The electron affinity of hydrogen (H) is 73 kJ/mol. The measured electron affinity of chlorine (Cl) is 349 kJ/mol. Antimony (Sb)'s electron affinity is 101 kJ/mol. Sulfur (S) has an electron affinity of 200 kJ/mol. Cesium (Cs)'s electron affinity is 46 kJ/mol. Ytterbium (Yb) has no positive electron affinity: its atomic anion is unbound. The element hafnium (Hf) has an electron affinity of 17 kJ/mol. What is the electron affinity of manganese (Mn)? It is zero or negative, since the atom doesn't bind an extra electron. Xenon (Xe) has no positive electron affinity: its atomic anion is unbound. In the gas phase, terbium (Tb) has an electron affinity of 13 kJ/mol as a free atom.